DFT results

Calculations on a free-standing 2D crystal of lithium hafnium chloride (Li₂HfCl₆) (R3̄) (3L) with HISS yield a calculated band gap of 6.35 eV. Calculations on BaRh6B4 (P6/mmm) with DFT (r2SCAN) yield a calculated band gap of 0.00 eV. With evGW@r²SCAN, we obtain for calcium molybdate (CaMoO₄) (Cmcm) a calculated band gap of 7.05 eV. Measurements on CaMoO4 (tetragonal scheelite, I41/a) find a band gap of 4.5 eV (single crystal, optical absorption). With MS1, we obtain for blue gold (AuIn₂) (uniaxially strained by +1.6% along [111], zero transverse strain) a calculated band gap of 0.00 eV. As measured, unstrained AuIn2 (Fm-3m) has a band gap of 0 eV (a metal, no gap). Calculations on Zr₂Co₃Si (P6₃/mmc) with DFT (r2SCAN) yield a calculated band gap of 0.00 eV. With hybrid DFT (HSE06), we obtain for LiBa3RuIrO9 (P63mc) a calculated band gap of 1.66 eV. Calculations on InGa3Te2Se2 (R3m) (-0.5% biaxial strain in the (0001) plane) with DD-r²SCANH+SOC yield a calculated band gap of 0.93 eV. With hybrid DFT (HSE06), we obtain for InSi₅ (P4/mmm) a calculated band gap of 0.00 eV. With HSEsol, we obtain for KEuPSe₄ (P2₁/m) a calculated band gap of 1.63 eV. In experiments on it, the band gap is 1.88 eV. With HSE06+D3(BJ), we obtain for InGaSTe (P3̄m1) (-0.5% biaxial strain parallel to (0001)) a calculated band gap of 0.46 eV. Calculations on ThMn₇Pt₂₃Au (Amm2) with DFT (r2SCAN) yield a calculated band gap of 0.00 eV. With hybrid DFT (HSE06), we obtain for Be₅PtTe₆ (P4̄m2) a calculated band gap of 1.21 eV.